r2SCAN predicts that Na3RhH6 [Pnma] has a band gap Eg neglecting spin-orbit coupling (r2SCAN) of 3.48 eV. r2SCAN gives BaMgZn4Al2 [R-3m] an unscreened Drude plasma energy of 5.17 eV, a lowest principal unscreened plasma frequency of 3.28 eV, an energy of the lowest plasmon mode of 11.11 eV, a localised surface plasmon Q factor (−ε1/ε2) for 633 nm light of 0.25, a solar absorptance of an opaque sample of 34 % and a visible light transmission (VLT) through a 10 nm film of 17 %. r2SCAN gives LaY2Sn7 [Cmmm] a bulk modulus B0 of 61 GPa. r2SCAN+rVV10 gives Y6BiSe4 [Cmcm] an occupation n_4d per Y atom of 2.2, an occupation n_6s per Bi atom of 1.6, an occupied Bi 6s band centre relative to EF of -11.51 eV, an occupation n_6p per Bi atom of 3.7, an occupied Bi 6p band centre relative to EF of -3.11 eV and an occupation n_4p per Se atom of 4.6. r2SCAN shifted to the HSE06 gap gives CuP2O6 (cupric metaphosphate) [C2/c] a RI (long-wavelength limit) of 1.54, an optical permittivity ε_opt of 2.36, a real part of the complex refractive index at 589 nm of 1.55, a Δn (long-wavelength limit) of 0.103, a birefringence at a wavelength of 589 nm of 0.113 and a νd of 57. r2SCAN predicts that V3CoNi3Si5 [R3m] (remark: doubtful: it includes the strain energy of another functional's geometry) has a formation energy of -0.29 eV per atom. PBEsol gives SrCaNI [P63mc] a polycrystalline shear modulus in the Voigt-Reuss-Hill approximation of 30.94 GPa, a polycrystalline Young's modulus (Hill) of 77.22 GPa, a single-crystal elastic constant C11 of 99.20 GPa, a single-crystal elastic constant C12 of 35.32 GPa and a single-crystal elastic constant C13 of 24.75 GPa. r2SCAN+rVV10 predicts that Rb2MgBr4 [P2_1/m] has a Bader partial charge averaged over Rb sites of 0.86 e, a Bader partial charge averaged over Mg sites of 1.68 e and a Bader partial charge averaged over Br sites of -0.85 e. HSE06 gives Rb3Cu2ZnF9 [P-3m1] a calculated energy gap of 3.22 eV. r2SCAN predicts that a neutral v_Li center (3-fold site) in Li2MgCoF6 [R3] (40-atom supercell, elemental reference states) (remark: doubtful) has an E_form of 4.18 eV. r2SCAN + SOC gives Ca3Ga5 [Cmcm] (remark: The undoped crystal's own electrons and holes change the coefficient by 10 μV/K or more up to 10²¹ per cm³ at 300 K, up to 10²¹ at 600 K and up to 10²¹ at 900 K, and the second set's often at heavier doping and lower temperature too. Those values hang on the overlap, and on giving electrons and holes the same relaxation time. r2SCAN can close a real gap. HSE06 gives these bands no gap) an intrinsic electrical conductivity in the c direction divided by the relaxation time at 300 K of 120 ×10¹⁸ per Ω m s, an intrinsic electrical conductivity in the c direction divided by the relaxation time at 600 K of 120 ×10¹⁸ per Ω m s and an intrinsic electrical conductivity in the c direction divided by the relaxation time at 900 K of 120 ×10¹⁸ per Ω m s. r2SCAN+rVV10 with HSE06 band edges gives the rhombohedral AlF3(01-12)/tetragonal Zr3GeO8(001) interface a hole barrier from AlF3 into Zr3GeO8 of -1.97 eV and an electron barrier from Zr3GeO8 into AlF3 of 3.06 eV. r2SCAN+rVV10 gives TiSbTe4 [C2/m] a mean atomic volume of 30.1 A^3/atom. r2SCAN+rVV10 predicts that CsZnScSe3 [Cmcm] has a hole mass along the a-axis of 0.25 m0, a c-axis hole effective mass of 1.1 m0 and an effective mass of holes in the b direction of 5.8 m0. r2SCAN+rVV10 gives Y2AgTe [Cmcm] a CIELAB lightness L* of 64, an a* of 14, a b* coordinate in CIELAB colour space of 10 and a C* value in CIELAB color space of 17. r2SCAN+rVV10 gives BaY2Te4 [Cmcm] a frequency of the highest phonon mode of 206 cm^-1, a highest LO phonon frequency at Γ of 206 cm^-1, a ⟨ωph⟩ of 102 cm^-1, a Debye temperature θD from the average phonon frequency of 196 K, a maximum phonon gap width Δω_max of 0 cm^-1 and a ZPE of 19.0 meV per atom. r2SCAN predicts that RhPt3Sn2 [Pmc2_1] has an unscreened plasma frequency of 3.53 eV, a square root of the mean-square Fermi velocity of 5.00 ×10⁵ m/s, an electrical resistivity times electron MFP of 21.0 ×10⁻¹⁶ Ω m², a smallest intraband plasma frequency of 2.77 eV, a highest plasma frequency ωp in any direction of 3.89 eV and a ρλ along the most favorable axis of 16.6 ×10⁻¹⁶ Ω m². r2SCAN gives Ca2GaSn [Amm2] a CIELAB lightness L* of 73, an a* of 6, a b* coordinate in CIELAB colour space of -3 and a C* value in CIELAB color space of 7. MS0 gives TiWMo2Si8 [P4/mmm] an average DOS within approximately ±0.4 eV of the Fermi level of 0.218 states/eV per atom. HSE06 predicts that Mg2Ag2AsP [P4/nmm] (4 + 4 superlattice) has a mean atomic volume of 18.4 A^3/atom. HSE06 predicts that a N_O center in a-O66.67Zr33.33 (average over sites) (remark: this method failed its lab check; a learned potential made the glass) has a (+/0) defect level above the top of the valence band of 2.67 eV, a donor ionization energy (+/0) of 2.54 eV, an acceptor ionization energy (0/-) of 1.97 eV, a (0/-) defect level below the bottom of the conduction band of 3.24 eV, a (+/-) defect level above the top of the valence band of 2.32 eV and a (+/-) defect level below the bottom of the conduction band of 2.89 eV. r2SCAN gives Y5AuSe4 [I4/m] (remark: metallic, and in good metals electrons carry most of the heat) a K/μ of 1.74, a longitudinal sound velocity of 4.53 km/s, a transverse wave speed cT of 2.58 km/s, a mean acoustic wave velocity of 2.87 km/s, a θ_Debye of 294 K and a glass limit of κ_lat of 0.64 W m-1 K-1. HSE06 predicts that TiTeS [R-3m] has a calculated fundamental gap including spin–orbit effects of 0.00 eV. HSE06 gives a Mg_Hf-Sc_Hf pair in ordered Hf0.5Zr0.5O2 [Pc] (chemically ordered alloy) (remark: the host may rearrange around Mg_Hf–Sc_Hf(0); the host may rearrange around Mg_Hf(+1); a lower state of Mg_Hf(+1) may be missing) a binding energy for (Mg_Hf-Sc_Hf)⁰ from Mg_Hf⁺ + Sc_Hf⁻ (energy cost of separating the pair) of 1.10 eV. r2SCAN predicts that Ge2IrO6 [P-3m1] has a mass per unit volume of 6.89 g cm⁻³, a signed distance to the hull of all other phases (positive above) of 268 meV per atom, a cohesive energy of 4.81 eV per atom and an electronic DOS g(EF) of 0.14 per eV per atom. r2SCAN predicts that Ti5Ga11 [P4mm] has a nearest-neighbour Ti–Ga distance of 2.70 Å and a Ga–Ga nearest-neighbor distance of 2.73 Å. PBE+D3 predicts that antifluorite sodium monoxide has an a-axis lattice constant of 5.488 Å. In the lab, it shows a = 5.55 Å (295 K). r2SCAN predicts that ordered YSe0.5S0.5 [R3m] has a CIELAB lightness L* of 80, an a* of -1, a b* coordinate in CIELAB colour space of 37 and a C* value in CIELAB color space of 37. r2SCAN+U+rVV10 predicts that C2H14F2Fe2N2O10S2 [P-1] has an occupation n_2p per N atom of 3.7, a barycentre of the filled part of the N 2p band referenced to the valence band edge Ev of -8.77 eV, an occupation n_1s per H atom of 0.5, a barycentre of the filled part of the H 1s band referenced to the valence band edge Ev of -7.93 eV, an occupation n_3d per Fe atom of 6.2 and a barycentre of the filled part of the Fe 3d band referenced to the valence band edge Ev of -3.14 eV. PBEsol predicts that KAlS2 [I-4m2] has a bulk modulus B0 of 44 GPa. r2SCAN gives Ba2LaF8 [I4/mmm] a magnetisation μ0M of 0.069 T and a spin polarisation at the Fermi level of -100 %. r2SCAN gives VNi9Ga2 [P4/mmm] an occupation n_3d per V atom of 3.9, an occupied V 3d band centre relative to EF of -2.87 eV, an occupation n_3d per Ni atom of 8.8, an occupied Ni 3d band centre relative to EF of -2.07 eV, an occupation n_4s per Ga atom of 1.3 and an occupied Ga 4s band centre relative to EF of -7.53 eV.